monoclinic FeMoO₄ (iron(II) molybdate) (P2/c, monoclinic) / a test of r2SCAN+U's magnetic order (no splitting calculated) (remark: not an altermagnet) / HSE06 mean altermagnetic band splitting: 0.000 eV
Al3P2As (I-4m2) / HSE06 / C13: 63.49 GPa / C33: 130.7 GPa / C44: 63.05 GPa / Poisson's ratio (Hill): 0.260 / empirically estimated Vickers hardness: 7.421 GPa / longitudinal wave velocity of the polycrystalline aggregate: 7.307 km/s
MoTeSe (P-3m1) / rev-vdW-DF2 / formation energy: -0.44 eV/atom
monoclinic C₆H₄KNO₃ (P2₁/c, monoclinic) / HSE06 / calculated electronic band gap: 2.63 eV
tetragonal Ni₈Te (I4/mmm, tetragonal) / r2SCAN / G: 77.2 GPa / modulus of elasticity in tension: 204 GPa / Poisson's ratio: 0.32 / density ρ: 9.58 g cm⁻³ / bulk modulus B: 188 GPa / universal anisotropy: 0.53
rhombohedral SiP (silicon phosphide) (R3m, rhombohedral), two-dimensional structure, layer count 4 / HSE06+D3 / calculated min. direct gap: 2.582 eV; vs experiment: bulk SiP (Cmc21): band gap 1.71 eV
trigonal Ga₂Al₄O₉ (P3̄c1, trigonal) / HSE06 / calculated electronic band gap: 6.62 eV
Lu3InS6 (Cmc21) / r2SCAN+rVV10 / density ρ: 6.22 g cm⁻³ / energy relative to competing phases: 36 meV per atom / cohesive energy (E_coh): 5.37 eV/atom
rhombohedral SnP₂S₆ (R3, rhombohedral), evaluated at temperature T = 600 K / r2SCAN+rVV10 / frequency below which phonons contribute 50% of κL: 40 cm-1 / frequency below which phonons contribute 90% of κL: 81 cm-1
tetragonal Sc₂Co₅ZnB₂ (P4/mbm, tetragonal) / r2SCAN / calculated electronic band gap: 0.00 eV
Li4Ca3Si2N6 (C2/m) / r2SCAN / bulk modulus B0: 107 GPa
kyanite (Al₂SiO₅) / Boltzmann equation in r2SCAN / off-diagonal fraction κOD/κL at 600 K (BTE, r2SCAN): 13.84 % / r2SCAN Boltzmann-transport lattice thermal conductivity anisotropy (highest/lowest direction) at 600 K: 1.26 / κ_lat along the lowest-conductivity axis (T = 600 K, BTE, r²SCAN): 9.71 W/(m K) / average phonon linewidth-to-frequency ratio at 600 K from the Boltzmann transport equation with r2SCAN: 1.89 % / average κL (r2SCAN, 600 K): 10.7 W/(m K)
rhombohedral SrHfO₃ (strontium hafnate) (R3̄c, rhombohedral), electron carriers / r2SCAN + SOC / max. power factor/τ (T = 300 K): 8.1 ×10¹⁰ W/(m K² s) / max. power factor/τ (T = 600 K): 31 ×10¹⁰ W/(m K² s) / max. power factor/τ (T = 900 K): 62 ×10¹⁰ W/(m K² s)
orthorhombic RbTl₂CdCl₅ (Immm, orthorhombic) / r2SCAN+rVV10 / EFG tensor eigenvalue Vzz for Rb: 2.00 ×10²¹ V/m² / electric field gradient asymmetry η at the rubidium nucleus: 0.77 / Rb quadrupolar coupling magnitude: 6.46 MHz / position of the highest-frequency peak in the rubidium NQR spectrum: 3.53 MHz / EFG tensor eigenvalue Vzz for Tl: -7.47 ×10²¹ V/m² / electric field gradient asymmetry η at the thallium nucleus: 0.27
K2LiGeBr5 (Cmc21) / r2SCAN+rVV10 / barycentre of the filled part of the Br 4p band referenced to the valence band edge Ev: -1.80 eV
monoclinic Te₂O₅ (ditellurium pentoxide) (P2₁, monoclinic), evaluated at temperature T = 600 K / r2SCAN / median vg of heat-carrying phonons along the direction of lowest κ: 1.4 km/s / median lifetime of heat-carrying phonons along the direction of lowest thermal conductivity: 8.5 ps